Computed values

[r2SCAN+rVV10] Na3CeNp2Se6 (space group C2/m, monoclinic): V/N = 26.9 A^3/atom
[r²SCAN] Li7Zn (space group Fm-3m, cubic): V/N = 18.2 A^3/atom
[PET-OMAD-S (machine-learned potential)] HfTi2GeO8 (space group C2/m): V/N = 10.6 A^3/atom
[r²SCAN] Cu2GeTeS2 (space group Imm2): V/N = 20.9 A^3/atom
[r2SCANh] Ba(IO3)2·H2O (space group C2/c): V/N = 14.9 A^3/atom [observed: volume = 14.91 Å³/atom (diffraction)]
[r²SCAN] HgMo7Si14N28 (space group P-6): V/N = 13.9 A^3/atom
[GGA-PBEsol] Mg5S2Se2Te (space group R3m): V/N = 25.9 A^3/atom
[MACE-MPA-0 (machine-learned potential)] PbGe3SSe3 (space group Cm): V/N = 24.8 A^3/atom
[revPBE] Cs2ZnGe3Se8 (space group P212121, orthorhombic) (remark: it relaxed far from the starting structure): V/N = 38.2 A^3/atom [observed: volume = 30.14 Å³/atom (293 K, diffraction)]
[r²SCAN] Y2Rh12Si7 (space group P-3, trigonal): V/N = 14.8 A^3/atom
[LDA] zinc-blende magnesium telluride, (001) in-plane biaxial strain of +0.8%: V/N = 32.4 A^3/atom [observed: unstrained MgTe (P63mc): volume = 33.00 Å³/atom (diffraction)]
[r²SCAN] PbNbF6 (space group C2/m, monoclinic): V/N = 19.8 A^3/atom
[r²SCAN] YSc3 (space group Pmmn, orthorhombic): V/N = 27.1 A^3/atom
[r2SCAN+rVV10] CrIr2O7 (space group P21/c, monoclinic): V/N = 10.1 A^3/atom
[r²SCAN] Ba3Rh2Zn4 (space group C2/m): V/N = 26.4 A^3/atom
[r²SCAN] Ca5(PO4)3Cl (space group P63/m): V/N = 13.0 A^3/atom [observed: volume = 12.80 Å³/atom (diffraction)]
[SevenNet-l3i5 (machine-learned potential)] K3CuO2 (space group Ibam, orthorhombic): V/N = 20.8 A^3/atom
[PET-OMat-S (machine-learned potential)] WNi3Pt (space group Cm, monoclinic): V/N = 12.7 A^3/atom
[r²SCAN] W5MnIr6 (space group Pmm2, orthorhombic): V/N = 14.7 A^3/atom
[MACE-MPA-0 (machine-learned potential)] BaLuO6I (space group P312, trigonal), (0001) in-plane biaxial strain of +3%: V/N = 17.8 A^3/atom
[MACE-MPA-0 (machine-learned potential)] ScAuO2 (space group P63/mmc): V/N = 14.2 A^3/atom
[r²SCAN] MgZnSi2O6 (space group R3): V/N = 8.9 A^3/atom
[GGA-PBEsol] Li2TaNbO6 (space group Amm2): V/N = 13.9 A^3/atom
[GGA-PBEsol] beryllium telluride (space group P42/mnm, tetragonal): V/N = 23.2 A^3/atom
[r²SCAN] Sc5Ga5Al2 (space group C2/m): V/N = 18.6 A^3/atom
[GGA-PBEsol] Rb2TeI6 (space group Fm-3m): V/N = 42.4 A^3/atom
[rev-vdW-DF2] GaAl2Te3 (space group C2/m, monoclinic): V/N = 31.1 A^3/atom
[r²SCAN] PdPt2NiGe2 (space group P3m1): V/N = 15.1 A^3/atom
[r²SCAN] Fr2Li3Cl5 (space group C2/m): V/N = 27.8 A^3/atom
[HISS] SiB (space group R3m, rhombohedral): V/N = 10.0 A^3/atom
[GGA-PBEsol] Sn3Si6C (space group Cm, monoclinic): V/N = 21.7 A^3/atom
[MACE-MPA-0 (machine-learned potential)] Sc3Zn4Si2 (space group P-62m, hexagonal): V/N = 16.7 A^3/atom